| formula | unit-cell volume, measured |
|---|---|
| TiFe2 (MgZn2 type (C14), P63/mmc, 12 atoms per cell, X-ray diffraction) | 153.7 Å³, or 12.81 Å³ per atom |
| HC3F2 (P21/c, 24 atoms per cell, 173 K, diffraction) | 283.5 Å³, or 11.81 Å³ per atom |
| TiO2 (P42/mnm, Z = 2, diffraction) | 62.42 Å³, or 10.40 Å³ per atom |
| Ba4GaN3O (Pbca, Z = 8, 293 K, diffraction) | 1586 Å³, or 22.03 Å³ per atom |